{"formula": "CaB6 (CaB6 type, Pm-3m, Z = 1)", "source": "lab-measured", "unit cell volume [Å³]": 70.84}
{"formula": "Ni6W6C (Fd-3m, 104 atoms per cell, powder, 295 K, X-ray diffraction)", "source": "lab-measured", "unit cell volume [Å³]": 1294}
{"formula": "LaZn5 (D2d, P6/mmm, 6 atoms per cell)", "source": "lab-measured", "unit cell volume [Å³]": 107.1}
{"formula": "La3Tl (Pm-3m, Z = 1, diffraction)", "source": "lab-measured", "unit cell volume [Å³]": 129.6}
{"formula": "TaSe2 (P63/mmc, Z = 2, powder XRD)", "source": "lab-measured", "unit cell volume [Å³]": 130.9}
{"formula": "Ba2NaIO6 (Fm-3m, Z = 4, time-of-flight neutron powder diffraction)", "source": "lab-measured", "unit cell volume [Å³]": 578.7}
{"formula": "ZnH10C4N6Cl2O4 (P21/c, Z = 2, diffraction)", "source": "lab-measured", "unit cell volume [Å³]": 552.4}
{"formula": "USnNi4 (MgCu4Sn type, F-43m, 24 atoms per cell)", "source": "lab-measured", "unit cell volume [Å³]": 340.7}
{"formula": "Co2NbGa (Cu2MnAl type, Fm-3m, Z = 4)", "source": "lab-measured", "unit cell volume [Å³]": 211.1}
{"formula": "AuCu3 (L1_2, Pm-3m, Z = 1)", "source": "lab-measured", "unit cell volume [Å³]": 52.73}
{"formula": "FeGa3 (P42/mnm, 16 atoms per cell, 1.5 K, neutron powder diffraction)", "source": "lab-measured", "unit cell volume [Å³]": 255.9}
{"formula": "CdC2N3H2Cl (C2/c, Z = 12, 291 K, diffraction)", "source": "lab-measured", "unit cell volume [Å³]": 1409}
{"formula": "Cu5P2O10 (P-1, 17 atoms per cell, diffraction)", "source": "lab-measured", "unit cell volume [Å³]": 193}
{"formula": "K2NiF4 (I4/mmm, 14 atoms per cell, diffraction)", "source": "lab-measured", "unit cell volume [Å³]": 210.8}
{"formula": "Cs2PuCl6 (J1_13 type, P-3m1, 9 atoms per cell)", "source": "lab-measured", "unit cell volume [Å³]": 289.5}
{"formula": "Hg (R-3m, hexagonal axes, 3 atoms per cell, diffraction)", "source": "lab-measured", "unit cell volume [Å³]": 70.05}
{"formula": "C6H12O5N2 (C2/c, 100 atoms per cell, 294 K, diffraction)", "source": "lab-measured", "unit cell volume [Å³]": 888.1}
{"formula": "H7C5I3N2 (P-1, 34 atoms per cell, 100 K, diffraction)", "source": "lab-measured", "unit cell volume [Å³]": 539.5}
{"formula": "SnICl (Pnma, Z = 4, X-ray diffraction)", "source": "lab-measured", "unit cell volume [Å³]": 374.5}
{"formula": "KAlSi2O6 (leucite, tetragonal, I41/a, Z = 16, approximate)", "source": "lab-measured", "unit cell volume [Å³]": 2368}
{"formula": "NaLiYb2F8 (Cmcm, 48 atoms per cell, diffraction)", "source": "lab-measured", "unit cell volume [Å³]": 591.9}
{"formula": "C4H3NS3 (P21/c, 44 atoms per cell, 150 K, diffraction)", "source": "lab-measured", "unit cell volume [Å³]": 598.3}
{"formula": "CH2 (P21/c, Z = 16, 150 K, diffraction)", "source": "lab-measured", "unit cell volume [Å³]": 380.9}
{"formula": "Al4C3 (D7_1, R-3m, hexagonal axes, Z = 3)", "source": "lab-measured", "unit cell volume [Å³]": 239.3}